Simulation summary

formula; space group; case; theory; volume per atom [Å3/atom]; expt.
MoIr₈; I4/mmm; -; GGA-PBEsol; 14; -
Hg₂GeI₆; C2/m; -; r²SCAN+rVV10; 38; -
iron disilicide; Fm3̄m; under biaxial strain of +3.6% in the (001) plane; PET-OMat-S (machine-learned potential); 14; unstrained FeSi2 (P4/mmm): volume 12.88 Å³/atom (diffraction)
Ti₃Ni₈Zn₅; Pm3̄m; -; r²SCAN; 12; -